Calculated properties

compound  space group  case  method  remark  result  experiment
TiAl2 on Si(110)  -  -  r2SCAN with HSE06 band edges  this method failed its lab check  φBn 0.32 eV; φBp 0.80 eV  -
Y2In9Sn  P4/mmm, tetragonal  -  DFT (r2SCAN)  -  real part of the dielectric function at 633 nm -29; imaginary part of the relative permittivity at 633 nm 26  -
CaCrRuP2  I-4m2, tetragonal  -  DFT (r2SCAN)  -  volume scaling exponent of the magnetic moment 0.59; K 92.2 GPa  -
La3YSn4  Cm  -  r2SCAN+SOC  -  electronic density of states near the Fermi level (within about 0.4 eV) 0.674 states/eV per atom; energy of mixing ΔE_mix (reference states: LaSn and YSn, both in space group Cmcm) 17.78 meV atom⁻¹  -
InGaZnO4  P2/m  Al on Zn's site next to a vacancy of Ga, an ordered alloy  hybrid DFT (HSE06)  the host may rearrange around Al_Zn–v_Ga(+1); Al_Zn–v_Ga(-2) can rearrange into a lower defect; Al_Zn–v_Ga can rearrange into a lower defect  ε(1+/2−) − Ev 1.42 eV; Ec − ε(1+/2−) 1.57 eV  -
Ca3Ag2Au  P4/mmm, tetragonal  -  DFT (r2SCAN)  -  bulk modulus B 45 GPa  -
Te2SO7  Pmn2_1, orthorhombic  -  r2SCAN+D4  -  shear modulus 22 GPa; Young modulus 54 GPa  -
I-42d CuAlSe2(110) on F-43m GaN(110)  -  -  r2SCAN+rVV10 with HSE06 band edges  -  valence band lineup (CuAlSe2 measured from GaN) 1.37 eV; conduction band lineup (CuAlSe2 measured from GaN) 0.672 eV  -
La3ONSe2  C2/m, monoclinic  electrons  HSE06 + spin-orbit coupling  -  maximum PF/τ at 300 K 6.4 ×10¹⁰ W/(m K² s); maximum PF/τ at 600 K 19 ×10¹⁰ W/(m K² s); maximum PF/τ at 900 K 31 ×10¹⁰ W/(m K² s)  -
A15 Cr3Ir  -  -  revPBE+D3  -  Cr spin moment 0.88 Bohr magnetons  -
Zr4RuRh3  P4/mmm, tetragonal  -  DFT (r2SCAN)  -  reflection dip wavelength λ_dip 490 nm; reflectivity at the dip wavelength 38 %  -
Pd3Te4  R-3m, rhombohedral  -  r2SCAN+rVV10  -  elastic tensor component C11 123 GPa; elastic tensor component C12 62.5 GPa; elastic tensor component C13 43.4 GPa; elastic tensor component C33 72.4 GPa; elastic tensor component C44 27.3 GPa; elastic tensor component C14 13.6 GPa  -
V2MnFe  P4/mmm, tetragonal  -  DFT (r2SCAN)  metallic, and in good metals electrons carry most of the heat  bulk-to-shear modulus ratio 1.14; speed of sound (longitudinal) 6.00 km/s; transverse speed of sound 3.81 km/s; Debye-averaged speed of sound 4.19 km/s; Debye temperature θD 528 K; κph,min 1.4 W/m·K  -
TiMoGe2Si2  Amm2, orthorhombic  +2% uniaxial strain along [001]  SOGGA  -  electronic density of states near the Fermi level (within about 0.2 eV) 0.421 states/eV per atom; energy relative to the unstrained structure 5.461 meV atom⁻¹; uniaxial stress (+ tensile, − compressive) 6.132 GPa  -
NiSnO3  R-3  (10-17) surface  r2SCAN+U  -  surface energy 1.19 J/m^2  -
AuSbTe  C2/c  -  HSE06 + spin-orbit coupling  -  undoped conductivity σ divided by scattering time τ at 300 K 0.0035 ×10¹⁸ per Ω m s; undoped conductivity σ divided by scattering time τ at 600 K 0.44 ×10¹⁸ per Ω m s; undoped conductivity σ divided by scattering time τ at 900 K 2.7 ×10¹⁸ per Ω m s  -
Y3AlC  Pm-3m, cubic  -  DFT (PBEsol)  doubtful: differences from other cells or methods may come from unequal k-meshes, smearings or other settings  minimum optical phonon frequency ω_min at the Γ point (imaginary modes negative) 101.7 cm⁻¹  -
HfTaZrSi6  P2, monoclinic  -  DFT (PBEsol)  -  electronic density of states near the Fermi level (within about 0.2 eV) 0.269 states/eV per atom; G_VRH 126.3 GPa; Hill Young's modulus EH 300.5 GPa; polycrystalline Poisson's ratio ν (Hill average) 0.190; longitudinal wave velocity of the polycrystalline aggregate 6.661 km/s; transverse sound velocity vt of the polycrystalline aggregate 4.121 km/s  -
MgAg5Au6  Cmmm, orthorhombic  -  DFT (r2SCAN)  -  small-sphere absorption in water over the 400–700 nm range 33 μm²/μm³; small-sphere absorption in water over the 700–1350 nm range 1.2 μm²/μm³  -
InTa4Te4Se4  F-43m  -  r2SCAN+rVV10  -  cohesive energy of the solid 5.02 eV per atom; crystallographic density Dx 8.19 g/cm3; spin-orbit-corrected formation energy per atom -0.647 eV per atom  -
Ti2NbAl5  I4/mmm, tetragonal  -  DFT (r2SCAN)  -  electronic density of states near the Fermi level (within about 0.2 eV) 0.570 states/eV per atom; G_VRH 84.27 GPa; Hill Young's modulus EH 207.3 GPa; single-crystal elastic constant C11 199.8 GPa; single-crystal elastic constant C12 101.7 GPa; single-crystal elastic constant C13 83.27 GPa  -
YPt2ZnGa  I-4m2, tetragonal  -  DFT (r2SCAN)  -  real part of the dielectric function at 633 nm -9.7; imaginary part of the relative permittivity at 633 nm 12  -
F-43m InP(110)/Ia-3 La2O3(110)  -  -  r2SCAN+rVV10 with HSE06 band edges  -  valence band lineup (InP measured from La2O3) 2.43 eV; conduction band lineup (InP measured from La2O3) -1.10 eV  -
Rb2WO3(TeO3)  P2_13, cubic  temperature: 300  hybrid DFT (HSE06)  -  κL along the highest-κL direction (BTE, HSE06, 300 K) 0.67 W/m·K; mean lattice contribution to the thermal conductivity at 300 K with all elements monoisotopic (Boltzmann equation, HSE06) 0.67 W/m·K; fractional four-phonon scattering rate Γ4/Γ_tot of heat-carrying phonons at 300 K from the HSE06 Boltzmann transport equation (BTE) 27.4 %; phonon mean free path at 50% cumulative lattice thermal conductivity at 300 K (BTE, HSE06) 5.0 nm; lattice contribution to the a-axis thermal conductivity at 300 K (HSE06 + BTE) 0.67 W/m·K; BTE-calculated LTC along the b axis at 300 K using HSE06 0.67 W/m·K  -
Cr3SnS8  R-3m, rhombohedral  -  DFT (r2SCAN)  -  calculated band gap 0.00 eV  -
SrAl2O4  C2  +1.5% biaxial strain in the (010) plane, other dimensions held  PET-OMat-S (machine-learned potential)  -  energy relative to the unstrained structure 3.743 meV atom⁻¹; average in-plane stress (σxx + σyy)/2 (tensile > 0) 2.726 GPa  -
Zr3Ni2Pd2Sb4  Pm, monoclinic  electrons  HSE06 + spin-orbit coupling  -  maximum PF/τ at 300 K 2.0 ×10¹⁰ W/(m K² s); maximum PF/τ at 600 K 4.8 ×10¹⁰ W/(m K² s); maximum PF/τ at 900 K 5.6 ×10¹⁰ W/(m K² s)  -
Sc2TiZn  P4/mmm, tetragonal  -  DFT (r2SCAN)  -  n(Sc 3d) per atom summed over filled states 2.0; normalized first moment of the occupied Sc 3d projected density of states about EF -1.13 eV; n(Ti 3d) per atom summed over filled states 2.9; normalized first moment of the occupied Ti 3d projected density of states about EF -0.76 eV; n(Zn 3d) per atom summed over filled states 9.9; normalized first moment of the occupied Zn 3d projected density of states about EF -7.12 eV  -
orthorhombic perovskite silver niobate  Pbcm, orthorhombic  on the r2SCAN structure  r2SCAN0  -  calculated smallest direct band-gap energy Eg,dir 4.23 eV  optical gap = 2.8 eV (roughly, at an unstated temperature, by optical absorption, on a polycrystal)
LiBa4Sb3O12 (100) surface  Im-3m, cubic  -  band alignment in G0W0 (on r2SCAN's bands)  -  surface quasiparticle ionisation energy (IE) from G_0W_0 5.58 eV; depth of the G0W0 quasiparticle conduction band edge below the vacuum level 1.53 eV; CBM energy above the H⁺/H₂ redox level at pH 7 (G₀W₀) 2.50 eV; depth of the G₀W₀ valence band maximum below the water oxidation level at pH 7 0.32 eV; limiting driving force for water splitting at pH 7 on the most stable surface (G0W0) 0.32 eV  -
ScTaO4  Pnc2  interstitial Sc  r2SCAN with HSE06 band edges  further charges may be stable  zero-phonon line for hole capture in charge state +2 4.28 eV; reorganisation energy λ for hole capture by a centre of charge +2 0.54 eV; avg. phonon energy (h⁺ capture at q = +2) 77 meV; Huang–Rhys factor S (lower bound, hole capture, q = +2) 7.0; classical hole capture barrier (q = +2) 6.48 eV; emission maximum assuming radiative hole capture by a center of charge +2 3.74 eV  -
HfNb5Mo6  Immm, orthorhombic  -  DFT (r2SCAN)  -  imaginary part of the interband dielectric function at 3 eV 21; imaginary part of the interband dielectric function at 5 eV 18  -